At the DFT (r2SCAN) level, triclinic V₆O₁₁ [No. 2] shows a volume of 10.0 Å³/atom. Measurements on it find a volume of 10.00 Å³/atom (diffraction).
At the DFT (r2SCAN) level, orthorhombic MgPdIn₂ [No. 63] shows an interband ε2 (0.5 eV) of 50, an interband ε2 (0.75 eV) of 39, an interband ε2 (1 eV) of 28, an interband ε2 (1.25 eV) of 28, an interband ε2 (1.5 eV) of 26 and an interband ε2 (2 eV) of 27.
At the DFT (r2SCAN) level, cubic Zn₄Be₃Si₃O₁₂S [No. 218] (remark: signs depend on the cell's orientation) shows a piezoelectric strain coefficient (d14) of 1.0 pC/N.
At the DFT (r2SCAN) level, half-Heusler ScNiSb [F-43m] shows a formation energy of -0.99 eV/atom.
At the r2SCAN+rVV10 level, monoclinic CaY₂Po₄ [No. 10] shows a volume of 36.4 Å³/atom.
At the PBE0 level, rhombohedral BaMg₄SnBi₂ [No. 166] shows a computed least direct gap of 1.43 eV, a density of 5.17 g/cm³ and an energy above competing phases of -1 meV/atom.
According to r2SCAN with HSE06's shift, amorphous In75Sn15Hf10 oxide (remark: a learned potential made the glass) has a refractive index at 633 nm of 2.104.
At the PBEsol, with HSE06's band energies level, trigonal Mg₂Ga₂Te₂Se₃ [No. 164] (carriers: holes) shows an acoustic phonons' share of the holes' resistance, to the nearest 5% of 0.00 % and a holes' density-of-states mass on HSE06's bands of 0.56 mₑ.
According to DFT (r2SCAN), Pd6AuBi2 [C2/m] has a field gradient Vzz (Bi) of -8.19 ×10²¹ V/m², a field gradient's asymmetry (Bi) of 0.30, a quadrupole coupling size (Bi) of 83.5 MHz and a highest NQR line (Bi) of 13.8 MHz.
At the DFT (r2SCAN) level, orthorhombic LiAcVN₃ [No. 63] shows an electrons per atom (filled shells, Ac 6d) of 1.3, a band centre from the valence band top (filled shells, Ac 6d) of -2.97 eV, an electrons per atom (filled shells, Ac 5f) of 0.4, a band centre from the valence band top (filled shells, Ac 5f) of -2.44 eV, an electrons per atom (filled shells, V 3d) of 3.1 and a band centre from the valence band top (filled shells, V 3d) of -3.51 eV.
According to DFT (r2SCAN), tetragonal MnCoNi₂ [No. 123] has a nearest neighbours (Co–Ni) of 2.51 Å and a nearest neighbours (Mn–Ni) of 2.51 Å.
According to DFT (r2SCAN), ZrAgSn [Pnma] has a states at the Fermi level of 0.38 per eV per atom.
At the r2SCAN+rVV10 level, orthorhombic CsCuS [No. 63] shows an electron density of states mass of 0.52 m_e, an effective density of conduction states at 300 K of 9.4e+18 per cm³, a distance to the next conduction band of 0.41 eV, a hole mass of 0.70 m_e, a hole density of states mass of 2.3 m_e and an effective density of valence states at 300 K of 8.8e+19 per cm³.
According to DFT (r2SCAN), tetragonal RbNi(CN)₂Cl [No. 139] has a largest spin moment within a sphere of 1.61 μB.
At the optPBE-vdW level, orthorhombic ZrVW₂N₂ [No. 38] shows a density of states within about 0.2 eV of the Fermi level of 0.619 states/eV per atom.
At the DFT (PBEsol) level, orthorhombic Rh₂CdPb₃ [No. 69] shows a lowest optical phonon at the zone centre (negative if imaginary) of -50.60 cm⁻¹.
At the hybrid DFT (HSE06) level, cubic BaSrCrNbO₆ [No. 216] (remark: not the ground state) shows a shear modulus (Hill average) of 112.9 GPa, a Young's modulus (Hill average) of 279.5 GPa, a largest spin moment on one atom of 2.812 μB, a Poisson's ratio (Hill average) of 0.238, a longitudinal speed of sound in a polycrystal of 7.307 km/s and a transverse speed of sound in a polycrystal of 4.284 km/s.
At the vdW-DF2 level, trigonal Se [P3121] (-0.75% biaxial strain in the (10-10) plane) shows a computed band gap of 0.81 eV. Experimentally, unstrained Se (P3121) has a band gap of 1.8 eV (298 K).
At the r2SCAN with spin–orbit coupling level, electrons in IrSbSe4 [C2/m] (remark: The undoped crystal's own electrons and holes change the coefficient by 10 μV/K or more up to 10¹⁸ per cm³ at 600 K and up to 10¹⁹ at 900 K, and the second set's often at heavier doping and lower temperature too. Those values, of which some even have their sign reversed, hang on the gap, and on giving electrons and holes the same relaxation time. r2SCAN usually makes a gap too narrow. HSE06 gives these bands a gap of 0.95 eV) shows a Seebeck coefficient at 900 K (doping 1e+18 per cm³) of 26 μV/K, a Seebeck coefficient at 900 K (doping 1e+19 per cm³) of -252 μV/K, a Seebeck coefficient at 900 K (doping 1e+20 per cm³) of -358 μV/K and a Seebeck coefficient at 900 K (doping 1e+21 per cm³) of -175 μV/K.
At the DFT (r2SCAN) level, monoclinic Sc₆As₃PS₂ [No. 12] shows a colour CIELAB (L*) of 65, a colour CIELAB (a*) of -1, a colour CIELAB (b*) of -2 and a colour CIELAB (C*) of 2.
According to DFT (r2SCAN), BaMn2AsP [I4mm] (at 300 K) has a lattice thermal conductivity within one 100 nm grain (a) of 3.9 W/(m K), a lattice thermal conductivity within one 100 nm grain (b) of 3.9 W/(m K) and a lattice thermal conductivity within one 100 nm grain (c) of 1.7 W/(m K).
According to r2SCAN+U, tetragonal BaCoF₄ [No. 140] has a site moments (Co) of 2.58 μB and a site moments (F) of 0.04 μB. Experiment gives BaCoF4 (phase not stated) an ordered moment of 3.4 μB (for Co, 4.7 K, neutron diffraction).
According to SevenNet-0 (machine-learned potential), hexagonal CdSc₂HfO₆ [No. 187] has an elastic constant C44 of 37.84 GPa and a Poisson's ratio (Hill average) of 0.421.
At the DD-r2SCANH level, Si on the C site (SiC) in tetragonal Al₄CN₂O [No. 121] (1 in 5) shows a computed widest gap near the Fermi level of 2.875 eV and a computed gap between filled and empty levels of 2.875 eV.
At the DFT (PBEsol) level, cubic TaCu₂In [No. 225] (+1% biaxial strain in the (110) plane) shows a lowest optical phonon at the zone centre (negative if imaginary) of 130.9 cm⁻¹.
At the DFT (r2SCAN) level, orthorhombic Mg₈NiIn₂ [No. 71] shows a colour CIELAB (L*) of 89, a colour CIELAB (a*) of 0.00, a colour CIELAB (b*) of -1 and a colour CIELAB (C*) of 1.
At the DFT (r2SCAN) level, tetragonal ordered Rb₀.₂₅Na₀.₇₅Li₃SiO₄ [No. 87] shows a vibrational free energy (50 K) of 80 meV/atom, a vibrational free energy (100 K) of 79 meV/atom, a vibrational free energy (200 K) of 73 meV/atom, a vibrational free energy (298 K) of 59 meV/atom, a vibrational free energy (600 K) of -14 meV/atom and a vibrational free energy (1000 K) of -165 meV/atom.
According to DFT (r2SCAN), monoclinic InV₃O₉ [No. 15] has a computed least direct gap of 3.09 eV.
According to r2SCAN+rVV10, RbCuTiTe2Se [P21/m] has a field gradient Vzz (Se) of -5.28 ×10²¹ V/m² and a field gradient's asymmetry (Se) of 0.21.
According to r2SCAN+rVV10, In5SnBi4 [P4/mmm] has a density of 8.85 g/cm³.
At the r2SCAN+rVV10 level, the cubic CdF₂ (110)/rhombohedral GeTe (112̄0) interface, coincidence cell 2 shows a work of separation of 0.486 J/m², a shortest distance across of 1.96 Å and an interface dipole of -0.809 eV.
At the r2SCAN+rVV10 level, tetragonal AgIn₃As₂Te₂ [No. 115] shows a states at the Fermi level of 0.002 per eV per atom.